First-principles data

formula	symmetry	case	method	remark	result	expt.
C3H10NO5P	P21/c	-	r2SCAN+rVV10	-	electron effective mass for density of states calculations 5.1 mₑ; electron effective density of states (Nc) at 300 K 2.9e+20 per cm³; E_CB2 − E_CB1 0.00 eV; effective mass of holes 10 mₑ; density of states effective mass of holes 14 mₑ; valence-band effective DOS at 300 K 1.3e+21 per cm³	-
monazite-type terbium phosphate	-	-	r²SCAN	-	effective electron mass at 9° to the a* axis 0.71 mₑ; effective mass mn* for electrons 9° away from the c axis 2.7 mₑ; me*[010] 3.3 mₑ	-
amorphous B2Hf2O7 on GaN	-	-	dielectric-dependent PBE0	a learned potential made the glass	computed dielectric film band gap (Eg) 7.32 eV	-
NiB (111) with a ScAs (100) overlayer, lattice match 3	-	-	r2SCAN+rVV10	-	W_sep 1.83 J m-2; d_min (film–substrate) 2.15 Å; contact potential difference -1.04 eV	-
SbSe₂	C2/m	-	r2SCAN+rVV10 shifted to the HSE06 gap	-	long-wavelength refractive index 3.77; high-frequency dielectric constant 14.2; refractive index at 589 nm 4.85; birefringence Δn at long wavelengths 0.795; optical birefringence at 589 nm 1.770; E_onset (direct absorption, α = 1/μm) 1.30 eV	-
CuIn₃As₂S₂	P4̄m2	in the unit cell of CuIn₃P₂S₂	r²SCAN	without LO-TO splitting	top zone-centre optical mode 318 cm-1	-
CaCu₂Ge	P6₃/mmc	-	r²SCAN	-	bulk modulus 67 GPa	-
Zr₂TiS₆	C2/m	at 300 kelvin	r2SCAN+rVV10	-	cubic anharmonic force as a percentage of the harmonic force at classical thermal displacements 18; percentage of the inverse lifetime of heat-carrying phonons due to four-phonon collisions 16; tunnelling contribution as a percentage of thermal conductivity 7	-
AgGe₃Te₄	Imm2	-	r2SCAN+rVV10	-	spectral extent of optical hyperbolicity 0.00 eV; absorptive part ε2 of the interband dielectric function averaged from 800 to 2500 nm 40	-
Ca4MgSi2N6	Fddd	C on N's site, site 16f at 0.12 0.49 0.12	r2SCAN with HSE06 band edges	further charges may be stable	zero-phonon line energy E_ZPL for capture of an electron by the defect with charge 0 2.35 eV; average phonon energy ⟨ħω⟩ for electron trapping at a defect of charge 0 68 meV	-
K₃TaO₄	I4̄2m	-	r²SCAN	-	E above hull 49 meV atom⁻¹; cohesive energy per atom 5.14 eV/atom; mass density 3.47 g/cc; DFT+SOC formation energy -2.410 eV/atom	-
SiB₂O₅	P3₁21	-	r2SCAN+rVV10	-	bulk modulus 40 GPa	-
FrKHfO₃	Cmcm	-	r²SCAN	-	enthalpy of formation -2.69 eV/atom	-
dittmarite-type NH₄NiPO₄·H₂O	-	-	r2SCAN+U+rVV10	-	mh* along c 6.6 mₑ; a-axis hole mass mh,a 27 mₑ	-
ZnSnAsP	I2₁2₁2₁	-	r2SCAN + spin-orbit coupling	The undoped crystal's own electrons and holes change the coefficient by 10 μV/K or more up to 10¹⁸ per cm³ at 900 K, and the second set's often at heavier doping and lower temperature too. Those values hang on the gap, and on giving electrons and holes the same relaxation time. r2SCAN usually makes a gap too narrow. HSE06 gives these bands a gap of 1.13 eV	undoped thermopower at 600 K with ∇T along a -408 μV K⁻¹; undoped thermopower at 900 K with ∇T along a -260 μV K⁻¹; Seebeck coefficient along b at zero doping and T = 600 K -404 μV K⁻¹; Seebeck coefficient along b at zero doping and T = 900 K -255 μV K⁻¹; intrinsic c-axis thermopower at 600 K -405 μV K⁻¹; intrinsic c-axis thermopower at 900 K -252 μV K⁻¹	-
CuGa₅Se₈	P4̄2m	-	r²SCAN	-	zz component of the Cu electric-field-gradient tensor in its principal axis system -1.77 ×10²¹ V/m²; (Vxx − Vyy)/Vzz at the Cu site 0.00; size of the Cu NMR quadrupolar coupling CQ 9.42 MHz; frequency of the uppermost Cu NQR line 4.71 MHz	-
FrAlPo₂	C2/c	-	r2SCAN+rVV10	-	computed energy band gap 1.90 eV	-
hexagonal germanium dioxide	-	F(O)–Si(Ge) center	r²SCAN	F_O–Si_Ge(-1) has rearranged away from the named sites	(+1/-1) level relative to the valence band maximum 3.53 eV	-
YRu₂P₂(101) surface	I4/mmm	outermost layer P, subsurface Ru	r²SCAN	-	average surface stress (fxx + fyy)/2 (positive in tension) 1.3 N/m	-
Ac₄GeS₃	I4/mmm	-	r2SCAN, for the best-conducting or the mean polarisation	above a zero of ε1 at 1.54 eV that is too damped to count	energy ħω_pl of the lowest plasma resonance (highest-conductivity or mean polarisation) 12.15 eV	-
MoCrCo₂	P4/mmm	-	r²SCAN	-	plasma frequency ωp 5.23 eV; r.m.s. Fermi speed 4.52 ×10⁵ m/s; product of resistivity and mean free path 8.67 ×10⁻¹⁶ Ω m²; min. plasma freq. 4.74 eV; largest intraband plasma frequency 5.46 eV; resistivity–mean free path product along the best axis 7.70 ×10⁻¹⁶ Ω m²	-
rhombohedral bismuth telluride	-	-	BEEF-vdW, Reuss's bound, as under hydrostatic pressure	-	bulk modulus 7 GPa	bulk modulus = 32.5 GPa (alpha, rhombohedral tetradymite)
CsMnGaF₆	Imma	-	r2SCAN+U	-	Cs 5p electron count per atom (filled states) 6.0; normalized first moment of the occupied Cs 5p projected density of states about the VBM -7.44 eV; Mn 3d electron count per atom (filled states) 5.1; normalized first moment of the occupied Mn 3d projected density of states about the VBM -1.72 eV; Ga 4s electron count per atom (filled states) 0.4; normalized first moment of the occupied Ga 4s projected density of states about the VBM -8.24 eV	-
In3AlO6	R-3	Mg on In's site	r2SCAN with HSE06 band edges	-	zero-phonon line energy E_ZPL for capture of an electron by the defect with charge 0 2.24 eV; Franck–Condon shift for electron capture at charge 0 1.11 eV; average phonon energy ⟨ħω⟩ for electron trapping at a defect of charge 0 53 meV; lower bound on the electron–phonon coupling strength (Huang–Rhys S) for electron capture at defect charge 0 20.8; classical barrier for nonradiative electron capture in the 0 charge state 0.29 eV; PL peak position for radiative electron capture by the 0 charge state 1.13 eV	-